Computed values

Formula & Space group & Case & Functional & Remark & Theoretical band gap [eV] & measured \\
\hline
Ni3TaSe4 & No. 215 & - & hybrid DFT (HSE06) & - & 1.73 & - \\
palladium disulfide & No. 58 & +3.6% biaxial strain in the (100) plane & hybrid DFT (HSE06) & - & 0.00 & unstrained PdS2 (Pbca): band gap = 0.7 eV \\
Ba2Ag2CuZnF14 & C2/c & - & hybrid DFT (HSE06) & - & 0.50 & - \\
TiZr2S4Se2 & No. 156 & - & rev-vdW-DF2 & doubtful: the gap is so narrow that the bands may be crossed or inverted & 0.02 & - \\
FeCsF6 & No. 166 & - & r2SCAN+SOC & - & 2.20 & - \\
Ag2TeS3 & No. 9 & - & DD-r2SCANH with spin-orbit coupling & - & 1.94 & - \\
Lu2AgLiTe4 & No. 10 & - & hybrid DFT (HSE06) & - & 1.41 & - \\
Rb2NbBr2I4 & I4/mmm & - & DFT (r2SCAN) & - & 0.00 & - \\
C8H12S4 & No. 2 & at 4.5 GPa & rVV10 & doubtful: the cell isn't fully relaxed & 1.15 & - \\
MgCdSTe & Pmm2 & - & revPBE0 & - & 2.66 & - \\
Cu3Ni & - & (001) thin film, about 13 Å thick ({10-10} on the underlying hexagonal axes) & hybrid DFT (HSE06) & - & 0.00 & - \\
C6H18F2N2Pd & No. 12 & - & HSE12s & - & 4.92 & - \\
GaAuRhBa2 & No. 129 & - & DFT (r2SCAN) & - & 0.00 & - \\
manganese pyroantimonate & No. 227 & - & DFT (r2SCAN) & - & 0.37 & - \\
OsRa3O7 & No. 127 & - & hybrid DFT (HSE06) & - & 0.95 & - \\
h-BN-type magnesium monoxide & - & - & DFT (r2SCAN) & - & 4.09 & MgO (phase not stated): band gap = 7.8 eV (bulk value, approximate) \\